Simulation summary

When ZrTiRu (Cmcm) is calculated with DFT (r2SCAN), the energy above the convex hull is 51 meV atom⁻¹, the cohesive energy (E_coh) is 6.07 eV/atom, the Fermi-level density of states is 0.75 per eV per atom, the bare electronic specific heat coefficient γ is 5.31 mJ/(mol K²) and the volumetric mass density is 7.71 g/cm3.

We ran DFT (r2SCAN) on La₃Rh₄Zn₄ (No. 71) and found that its energy above the convex hull is 61 meV atom⁻¹, its cohesive energy (E_coh) is 4.22 eV/atom, its Fermi-level density of states is 0.46 per eV per atom, its bare electronic specific heat coefficient γ is 12.0 mJ/(mol K²) and its volumetric mass density is 8.43 g/cm3.

We ran r2SCAN+rVV10 on Bi₃MnSe₆ (No. 11) and found that its energy above the convex hull is 64 meV atom⁻¹, its cohesive energy (E_coh) is 3.19 eV/atom, its Fermi-level density of states is 0.33 per eV per atom, its bare electronic specific heat coefficient γ is 7.7 mJ/(mol K²), its volumetric mass density is 7.03 g/cm3 and its E_form (SOC) is -0.387 eV/atom.

We ran r2SCAN+U on Sr₄MnRuO₈ (No. 123) and found that its energy above the convex hull is 11 meV atom⁻¹, its Fermi-level density of states is 0.12 per eV per atom, its bare electronic specific heat coefficient γ is 3.9 mJ/(mol K²) and its volumetric mass density is 5.63 g/cm3.

When Ba₃BiO₆ (No. 14) is calculated with DFT (r2SCAN), the energy above the convex hull is 70 meV atom⁻¹, the cohesive energy (E_coh) is 4.68 eV/atom, the Fermi-level density of states is 0.39 per eV per atom, the bare electronic specific heat coefficient γ is 9.2 mJ/(mol K²), the volumetric mass density is 6.47 g/cm3 and the E_form (SOC) is -2.088 eV/atom.

We ran DFT (r2SCAN) on Cu₅P (No. 65) and found that its energy above the convex hull is 64 meV atom⁻¹, its cohesive energy (E_coh) is 3.81 eV/atom, its Fermi-level density of states is 0.31 per eV per atom, its bare electronic specific heat coefficient γ is 4.32 mJ/(mol K²) and its volumetric mass density is 8.29 g/cm3.

We ran DFT (r2SCAN) on ZrTiZn2 (P4/mmm) and found that its energy above the convex hull is 19 meV atom⁻¹, its cohesive energy (E_coh) is 3.60 eV/atom, its Fermi-level density of states is 0.18 per eV per atom, its bare electronic specific heat coefficient γ is 1.76 mJ/(mol K²) and its volumetric mass density is 6.69 g/cm3.

We ran DFT (r2SCAN) on Sr₂NiRuIn₄ (No. 38) and found that its energy above the convex hull is 129 meV atom⁻¹, its cohesive energy (E_coh) is 3.35 eV/atom, its Fermi-level density of states is 0.59 per eV per atom, its bare electronic specific heat coefficient γ is 11.20 mJ/(mol K²) and its volumetric mass density is 6.87 g/cm3.

When Cs₃Fe₂Br₈ (No. 12) is calculated with r2SCAN+U+rVV10, the energy above the convex hull is 49 meV atom⁻¹, the Fermi-level density of states is 0.71 per eV per atom, the bare electronic specific heat coefficient γ is 21.8 mJ/(mol K²) and the volumetric mass density is 3.96 g/cm3.

We ran DFT (r2SCAN) on CdZnF5 (C2/c) and found that its energy above the convex hull is 60 meV atom⁻¹, its cohesive energy (E_coh) is 3.12 eV/atom, its Fermi-level density of states is 0.28 per eV per atom, its bare electronic specific heat coefficient γ is 4.55 mJ/(mol K²) and its volumetric mass density is 4.73 g/cm3.

We ran DFT (r2SCAN) on YPd₁₄Sn (No. 123) and found that its energy above the convex hull is 25 meV atom⁻¹, its cohesive energy (E_coh) is 4.38 eV/atom, its Fermi-level density of states is 0.96 per eV per atom, its bare electronic specific heat coefficient γ is 36.3 mJ/(mol K²), its volumetric mass density is 11.19 g/cm3 and its E_form (SOC) is -0.334 eV/atom.

We ran DFT (r2SCAN) on TiIrPtGa (No. 119) and found that its energy above the convex hull is 0.0 meV atom⁻¹, its cohesive energy (E_coh) is 5.98 eV/atom, its Fermi-level density of states is 0.11 per eV per atom, its bare electronic specific heat coefficient γ is 1.04 mJ/(mol K²), its volumetric mass density is 14.38 g/cm3 and its E_form (SOC) is -0.875 eV/atom.

When ZrTiN2 (I41/amd) is calculated with DFT (r2SCAN), the energy above the convex hull is 76 meV atom⁻¹, the cohesive energy (E_coh) is 6.86 eV/atom, the Fermi-level density of states is 0.41 per eV per atom, the bare electronic specific heat coefficient γ is 3.84 mJ/(mol K²) and the volumetric mass density is 6.38 g/cm3.

When CaAg2Au4Ge (R-3m) is calculated with DFT (r2SCAN), the energy above the convex hull is 140 meV atom⁻¹, the cohesive energy (E_coh) is 3.38 eV/atom, the Fermi-level density of states is 0.24 per eV per atom, the bare electronic specific heat coefficient γ is 4.56 mJ/(mol K²), the volumetric mass density is 12.28 g/cm3 and the E_form (SOC) is -0.202 eV/atom.

We ran DFT (r2SCAN) on BiU₂N₂ (No. 139) and found that its energy above the convex hull is 0.0 meV atom⁻¹, its cohesive energy (E_coh) is 5.97 eV/atom, its Fermi-level density of states is 0.58 per eV per atom, its bare electronic specific heat coefficient γ is 6.85 mJ/(mol K²), its volumetric mass density is 12.12 g/cm3 and its E_form (SOC) is -1.470 eV/atom.

We ran DFT (r2SCAN) on BaPd₄P₂ (No. 65) and found that its energy above the convex hull is 31 meV atom⁻¹, its cohesive energy (E_coh) is 4.35 eV/atom, its Fermi-level density of states is 0.62 per eV per atom, its bare electronic specific heat coefficient γ is 10.22 mJ/(mol K²) and its volumetric mass density is 7.72 g/cm3.

When HfTiSbP (No. 186) is calculated with DFT (r2SCAN), the energy above the convex hull is 2 meV atom⁻¹, the cohesive energy (E_coh) is 5.30 eV/atom, the Fermi-level density of states is 0.26 per eV per atom, the bare electronic specific heat coefficient γ is 2.44 mJ/(mol K²), the volumetric mass density is 8.16 g/cm3 and the E_form (SOC) is -1.058 eV/atom.

When Pd₈SnBi₂ (No. 71) is calculated with DFT (r2SCAN), the energy above the convex hull is 28 meV atom⁻¹, the cohesive energy (E_coh) is 4.01 eV/atom, the Fermi-level density of states is 0.40 per eV per atom, the bare electronic specific heat coefficient γ is 10.3 mJ/(mol K²), the volumetric mass density is 11.81 g/cm3 and the E_form (SOC) is -0.281 eV/atom.

We ran DFT (r2SCAN) on YCu2F6 (C2/m) and found that its energy above the convex hull is 120 meV atom⁻¹, its cohesive energy (E_coh) is 4.70 eV/atom, its Fermi-level density of states is 0.36 per eV per atom, its bare electronic specific heat coefficient γ is 7.56 mJ/(mol K²) and its volumetric mass density is 4.50 g/cm3.

When U2Ni2Sn (P4/mbm) is measured, the Sommerfeld coefficient is 187 mJ/(mol K²) (from 7 to 17 K, from the heat capacity, on a single crystal). When U2Ni2Sn (P4/mbm) is calculated with DFT (r2SCAN), the energy above the convex hull is 67 meV atom⁻¹, the cohesive energy (E_coh) is 4.97 eV/atom, the Fermi-level density of states is 0.80 per eV per atom, the bare electronic specific heat coefficient γ is 9.40 mJ/(mol K²), the volumetric mass density is 12.02 g/cm3 and the E_form (SOC) is -0.300 eV/atom.

We ran DFT (r2SCAN) on La₄Zn (No. 139) and found that its energy above the convex hull is 0.0 meV atom⁻¹, its cohesive energy (E_coh) is 3.60 eV/atom, its Fermi-level density of states is 0.88 per eV per atom, its bare electronic specific heat coefficient γ is 10.45 mJ/(mol K²) and its volumetric mass density is 6.12 g/cm3.

We ran r2SCAN+rVV10 on AuInZrTe₃ (No. 63) and found that its energy above the convex hull is 106 meV atom⁻¹, its cohesive energy (E_coh) is 3.90 eV/atom, its Fermi-level density of states is 0.10 per eV per atom, its bare electronic specific heat coefficient γ is 1.50 mJ/(mol K²), its volumetric mass density is 7.87 g/cm3 and its E_form (SOC) is -0.566 eV/atom.

When Ti₈Ni₃Ag (No. 123) is calculated with DFT (r2SCAN), the energy above the convex hull is 0.0 meV atom⁻¹, the cohesive energy (E_coh) is 4.75 eV/atom, the Fermi-level density of states is 0.62 per eV per atom, the bare electronic specific heat coefficient γ is 17.6 mJ/(mol K²) and the volumetric mass density is 6.10 g/cm3.

We ran DFT (r2SCAN) on Ni4Pt3Zn (Pmma) and found that its energy above the convex hull is 54 meV atom⁻¹, its cohesive energy (E_coh) is 4.82 eV/atom, its Fermi-level density of states is 0.75 per eV per atom, its bare electronic specific heat coefficient γ is 14.08 mJ/(mol K²), its volumetric mass density is 14.33 g/cm3 and its E_form (SOC) is -0.175 eV/atom.

When La₃Fe (No. 2) is calculated with DFT (r2SCAN), the energy above the convex hull is 185 meV atom⁻¹, the cohesive energy (E_coh) is 3.93 eV/atom, the Fermi-level density of states is 0.81 per eV per atom, the bare electronic specific heat coefficient γ is 7.64 mJ/(mol K²) and the volumetric mass density is 6.35 g/cm3.

When Sr₃Mg₄Pt₄ (No. 71) is calculated with DFT (r2SCAN), the energy above the convex hull is 35 meV atom⁻¹, the cohesive energy (E_coh) is 3.97 eV/atom, the Fermi-level density of states is 0.34 per eV per atom, the bare electronic specific heat coefficient γ is 8.7 mJ/(mol K²), the volumetric mass density is 7.55 g/cm3 and the E_form (SOC) is -0.748 eV/atom.

We ran DFT (r2SCAN) on Y3Rh2IrIn3 (P-62m) and found that its energy above the convex hull is 21 meV atom⁻¹, its cohesive energy (E_coh) is 4.98 eV/atom, its Fermi-level density of states is 0.59 per eV per atom, its bare electronic specific heat coefficient γ is 12.60 mJ/(mol K²), its volumetric mass density is 8.77 g/cm3 and its E_form (SOC) is -0.808 eV/atom.

We ran r2SCAN+U on Hg₂MoF₅ (No. 12) and found that its energy above the convex hull is 101 meV atom⁻¹, its Fermi-level density of states is 0.18 per eV per atom, its bare electronic specific heat coefficient γ is 3.44 mJ/(mol K²), its volumetric mass density is 6.66 g/cm3 and its E_form (SOC) is -1.969 eV/atom.

We ran DFT (r2SCAN) on YSe₂ (No. 129) and found that its energy above the convex hull is 43 meV atom⁻¹, its cohesive energy (E_coh) is 4.85 eV/atom, its Fermi-level density of states is 0.13 per eV per atom, its bare electronic specific heat coefficient γ is 0.90 mJ/(mol K²) and its volumetric mass density is 5.95 g/cm3.

When TiV₆Mo₅ (No. 65) is calculated with DFT (r2SCAN), the energy above the convex hull is 24 meV atom⁻¹, the cohesive energy (E_coh) is 5.17 eV/atom, the Fermi-level density of states is 0.89 per eV per atom, the bare electronic specific heat coefficient γ is 25.1 mJ/(mol K²) and the volumetric mass density is 8.00 g/cm3.

When CoPdAu (No. 129) is calculated with DFT (r2SCAN), the energy above the convex hull is 53 meV atom⁻¹, the cohesive energy (E_coh) is 4.10 eV/atom, the Fermi-level density of states is 0.70 per eV per atom, the bare electronic specific heat coefficient γ is 4.95 mJ/(mol K²), the volumetric mass density is 13.69 g/cm3 and the E_form (SOC) is -0.023 eV/atom.

When Ca₂Cu₂As₃ (No. 63) is calculated with DFT (r2SCAN), the energy above the convex hull is 105 meV atom⁻¹, the cohesive energy (E_coh) is 3.65 eV/atom, the Fermi-level density of states is 0.32 per eV per atom, the bare electronic specific heat coefficient γ is 5.25 mJ/(mol K²) and the volumetric mass density is 5.16 g/cm3.